Calculated properties

At the DFT-r2SCAN level, BePbSn₂Te₄ (P2/m, No. 10) shows a volume of 30.1 Å³ per atom. At the rev-vdW-DF2 level, hafnium(IV) selenide (HfSe₂) (R3̄m, No. 166) (pressurized to 2 GPa) shows a volume of 24.2 Å³ per atom. At the r2SCAN+D3(BJ) level, B₂S₂O₉ (C2, No. 5) shows a volume of 10.6 Å³ per atom. Experimentally, LaP2 (Cc) has a volume of 22.77 Å³/atom (diffraction). According to DFT-r2SCAN, lanthanum diphosphide (LaP₂) (Cc, No. 9) has a volume of 23.3 Å³ per atom. At the DFT-r2SCAN level, Tl4Nb2O7 (P-3m1) shows a volume of 20.5 Å³ per atom. According to DFT-r2SCAN, AuSc₃O₆ (P1̄, No. 2) has a volume of 11.5 Å³ per atom. At the r2SCAN+rVV10 level, Ba₆Sb₂AsTe (P2₁/c, No. 14) shows a volume of 45.0 Å³ per atom. According to MACE-MPA-0 (machine-learned potential), Li2TlAsSe4 (I-42m) has a volume of 26.8 Å³ per atom.